Calculated properties

O8P2SnSr [No. 15]; HSE06; electronic permittivity: 2.68; refractive index: 1.64; birefringence: 0.017; reflectance below the gap: 0.059; electronic polarisability: 13.8 Å³ per formula unit
CdO4Se [No. 31]; HSE06; electronic permittivity: 3.13; refractive index: 1.77; birefringence: 0.010; reflectance below the gap: 0.077; electronic polarisability: 8.05 Å³ per formula unit
AgInTeSe [I212121]; r2SCAN and r2SCAN+rVV10; electronic permittivity: 9.12; ionic permittivity: 2.78; refractive index: 3.02; birefringence: 0.033; reflectance below the gap: 0.253; electronic polarisability: 21.2 Å³ per formula unit
Ca4MnO5 [No. 87]; HSE06, on the structure from r2SCAN+U; electronic permittivity: 3.56
Gd2O6W [No. 13]; HSE06; electronic permittivity: 4.34; refractive index: 2.08; birefringence: 0.090; reflectance below the gap: 0.123; electronic polarisability: 14.6 Å³ per formula unit
BaC2F6O6S2 [No. 15]; r2SCAN and r2SCAN+rVV10; electronic permittivity: 2.24; ionic permittivity: 2.06; refractive index: 1.50; birefringence: 0.030; reflectance below the gap: 0.040; electronic polarisability: 16.2 Å³ per formula unit
NiO6Y2Zn [No. 148]; HSE06; electronic permittivity: 6.10; refractive index: 2.47; birefringence: 0.002; reflectance below the gap: 0.180; electronic polarisability: 16.1 Å³ per formula unit
ClCrO3Rb [No. 14]; HSE06; electronic permittivity: 2.62; refractive index: 1.62; birefringence: 0.031; reflectance below the gap: 0.056; electronic polarisability: 10.2 Å³ per formula unit
BaC2O5 [No. 33]; HSE06; electronic permittivity: 2.38; lowest optical vibration at Γ: 42 cm⁻¹; highest vibration at Γ, with the longitudinal shift: 1855 cm⁻¹
Y2O2Se [P63/mmc]; r2SCAN; electronic permittivity: 5.08; ionic permittivity: 8.12; refractive index: 2.25; birefringence: 0.001; reflectance below the gap: 0.149; electronic polarisability: 11.9 Å³ per formula unit
CaIrO3-type Al2O3; HSE06; electronic permittivity: 3.27; refractive index: 1.81; birefringence: 0.019; reflectance below the gap: 0.083; electronic polarisability: 4.20 Å³ per formula unit; vs measured: Al2O3 (corundum, R-3c): size of the birefringence 0.008 (single crystal, visible); Al2O3 (phase not stated): electronic permittivity 3.1 (square of refractive index); Al2O3 (sapphire, R-3c): refractive index 1.755 (single crystal, at 1010 nm, slightly birefringent)
AlInP2 [No. 115]; HSE06; electronic permittivity: 8.08; refractive index: 2.84; birefringence: 0.019; reflectance below the gap: 0.230; electronic polarisability: 15.4 Å³ per formula unit; vs measured: AlInP2 (alloy, F-43m): refractive index 2.9251 (film, at 1735.21 nm, spectroscopic ellipsometry at 1.735 µm)